First-principles data

Task: estimate the PBEsol+DMFT result for PdSbAs (Pmn2₁) (+1.6% (001) biaxial strain).
Answer: electronic heat capacity coefficient γ 3.450 mJ/(mol K²)

Q: What does PBEsol+DMFT give for Nb₆CuAsP (P6̄) (+1.2% (0001) biaxial strain)?
A: The electronic heat capacity coefficient γ is 22.968 mJ/(mol K²).

Task: estimate the PBEsol+DMFT result for Ti3Al (Pm-3n).
Answer: electronic heat capacity coefficient γ 16.876 mJ/(mol K²)

Task: estimate the PBEsol+DMFT result for D022 NbPd₃ (I4/mmm) (-1.5% (110) biaxial strain).
Answer: electronic heat capacity coefficient γ 5.312 mJ/(mol K²)

Q: What does PBEsol+DMFT give for Fe3B4 (Immm)?
A: The electronic heat capacity coefficient γ is 45.717 mJ/(mol K²).

Task: estimate the PBEsol+DMFT result for BaAu₃Ni₂ (P6/mmm).
Answer: electronic heat capacity coefficient γ 22.410 mJ/(mol K²)

Q: What does PBEsol+DMFT give for Ir₃Ru (Imm2)?
A: The electronic heat capacity coefficient γ is 10.616 mJ/(mol K²).

Task: estimate the PBEsol+DMFT result for Ru₂Ga (P2₁/m).
Answer: electronic heat capacity coefficient γ 6.399 mJ/(mol K²)

Task: estimate the PBEsol+DMFT result for IrCo₃Ni (Cm).
Answer: electronic heat capacity coefficient γ 69.30 mJ/(mol K²)

Q: What does PBEsol+DMFT give for NiZnTe (F4̄3m)?
A: The electronic heat capacity coefficient γ is 2.223 mJ/(mol K²).

Task: estimate the PBEsol+DMFT result for LaPtNiZn (R3m).
Answer: electronic heat capacity coefficient γ 5.284 mJ/(mol K²)

Task: estimate the PBEsol+DMFT result for Ta₃V₂ (I4/mmm).
Answer: electronic heat capacity coefficient γ 23.185 mJ/(mol K²)

Q: What does PBEsol+DMFT give for AgCu₂GaS₄ (Pmn2₁) (lattice fixed to that of AgCd₂GaS₄)?
A: The electronic heat capacity coefficient γ is 23.784 mJ/(mol K²).

Task: estimate the PBEsol+DMFT result for Be2Ti (P6/mmm).
Answer: electronic heat capacity coefficient γ 5.718 mJ/(mol K²)
When Be2Ti (Fd-3m) is measured, the Sommerfeld coefficient is 42 mJ/(mol K²) (from the specific heat).

Task: estimate the PBEsol+DMFT result for CrTiSiN (R3m).
Answer: electronic heat capacity coefficient γ 29.608 mJ/(mol K²)

Q: What does PBEsol+DMFT give for Ru₄Au₅ (I4/mmm)?
A: The electronic heat capacity coefficient γ is 28.737 mJ/(mol K²).

Task: estimate the PBEsol+DMFT result for Hf₃Ru₂Ni (P4/mmm).
Answer: electronic heat capacity coefficient γ 11.370 mJ/(mol K²)

Task: estimate the PBEsol+DMFT result for Na2VS2F (C2/m) (+1.12% shear strain between [010] and [100]).
Answer: electronic heat capacity coefficient γ 11.796 mJ/(mol K²)

Task: estimate the PBEsol+DMFT result for Ag₂Rh₃Zn (P4/mmm).
Answer: electronic heat capacity coefficient γ 29.796 mJ/(mol K²)

Q: What does PBEsol+DMFT give for Ti₆Al₂P (P6̄2m)?
A: The electronic heat capacity coefficient γ is 17.793 mJ/(mol K²).

Q: What does PBEsol+DMFT give for Zr2IrNi3 (R-3m)?
A: The electronic heat capacity coefficient γ is 12.852 mJ/(mol K²).

Task: estimate the PBEsol+DMFT result for RhPdIn₂ (Fm3̄m).
Answer: electronic heat capacity coefficient γ 5.012 mJ/(mol K²)

Q: What does PBEsol+DMFT give for antiperovskite Ti₃InN?
A: The electronic heat capacity coefficient γ is 13.940 mJ/(mol K²).

Task: estimate the PBEsol+DMFT result for Ge₂MoTe₄ (C2/m).
Answer: electronic heat capacity coefficient γ 6.930 mJ/(mol K²)

Task: estimate the PBEsol+DMFT result for PtCo₈ (I4/mmm).
Answer: electronic heat capacity coefficient γ 143.01 mJ/(mol K²)

Task: estimate the PBEsol+DMFT result for Fe₆CGe₂ (P6̄2m).
Answer: electronic heat capacity coefficient γ 198.81 mJ/(mol K²)

Task: estimate the PBEsol+DMFT result for Ti₂FeAuCo₂Al₂ (P4̄m2).
Answer: electronic heat capacity coefficient γ 22.448 mJ/(mol K²)

Task: estimate the PBEsol+DMFT result for a (010)-oriented surface of Ti₃Nb (Amm2) (film 7.9 angstroms in thickness).
Answer: electronic heat capacity coefficient γ 15.980 mJ/(mol K²)

Task: estimate the PBEsol+DMFT result for Rh₂Ni₃ (Immm) (-1% (100) biaxial strain).
Answer: electronic heat capacity coefficient γ 35.135 mJ/(mol K²)

Task: estimate the PBEsol+DMFT result for NbO (Pm3̄m).
Answer: electronic heat capacity coefficient γ 2.564 mJ/(mol K²)
Measurements on it find a Sommerfeld coefficient of 2.48 mJ/(mol K²) (ordered defect NaCl).

Q: What does PBEsol+DMFT give for IrCoGa₂ (P4/mmm)?
A: The electronic heat capacity coefficient γ is 6.020 mJ/(mol K²).

Task: estimate the PBEsol+DMFT result for La₂Rh₃Ge (P6₃/mmc).
Answer: electronic heat capacity coefficient γ 11.334 mJ/(mol K²)